Computed values

rhombohedral ClLi3S (space group R3c) was studied in DFT (r2SCAN), where its density equals 1.67 g/cc, its energy above the convex hull of competing phases equals 82 meV/atom and its atomisation energy per atom equals 3.45 eV/atom. Within DFT (r2SCAN), orthorhombic AuH3Mg3Pd2 (space group Pmmm) is found to have a density of 7.33 g/cc, an atomisation energy per atom of 3.06 eV/atom and a density of states at the Fermi energy of 0.189 per eV per atom. Within DFT (r2SCAN), tetragonal Co4P2Y (space group P42/mnm) is found to have a density of 7.12 g/cc, an atomisation energy per atom of 4.95 eV/atom and a density of states at the Fermi energy of 0.52 per eV per atom. Within r2SCAN+D4, monoclinic AsISe (space group P21/c) is found to have a density of 5.03 g/cc and an energy above the convex hull of competing phases of -17 meV/atom. monoclinic CuNiSc3Si (space group C2) was studied in DFT (r2SCAN), where its density equals 4.51 g/cc, its energy above the convex hull of competing phases equals 67 meV/atom, its atomisation energy per atom equals 4.73 eV/atom and its density of states at the Fermi energy equals 0.75 per eV per atom. Within rev-vdW-DF2, CuBr (space group I4/m) is found to have a density of 4.31 g/cc and an energy above the convex hull of competing phases of 130 meV/atom. Experimentally, CuBr (sphalerite, F-43m) has a density of 5.26 g/cm³ (shock-synthesized, metastable contracted cell). Within r2SCAN+U, monoclinic CrO5V (space group Cc) is found to have a density of 3.19 g/cc. Within r2SCAN+U, CuNi3O4 (space group C2/m) is found to have a density of 6.80 g/cc and an energy above the convex hull of competing phases of 53 meV/atom. orthorhombic CsF5Tl4 (space group Ama2) was studied in DFT-PBE, where its density equals 6.78 g/cc, its energy above the convex hull of competing phases equals 15 meV/atom and its atomisation energy per atom equals 3.35 eV/atom. tetragonal Ir2Sn2Ti2Zn (space group I-42d) was studied in DFT (r2SCAN), where its density equals 10.69 g/cc, its energy above the convex hull of competing phases equals 0 meV/atom and its atomisation energy per atom equals 5.14 eV/atom. rhombohedral Sb was studied in DFT-PBEsol, where its density equals 6.768 g/cc, its mean nearest-neighbor separation equals 2.931 Å, its lattice parameter along the a axis equals 4.327 Å, its c equals 11.05 Å and its mean bond length between the Sb site and its 6 nearest neighbours equals 3.114 Å. In the lab, Sb (R-3m) shows a density of 6.697 g/cm³ (hex) and a = 4.31, c = 11.279 Å (powder, 298 K). Within DFT (r2SCAN), hexagonal Be2C3W2 (space group P63/mmc) is found to have a density of 11.46 g/cc, an energy above the convex hull of competing phases of 11 meV/atom, an atomisation energy per atom of 6.84 eV/atom and a density of states at the Fermi energy of 0.07 per eV per atom.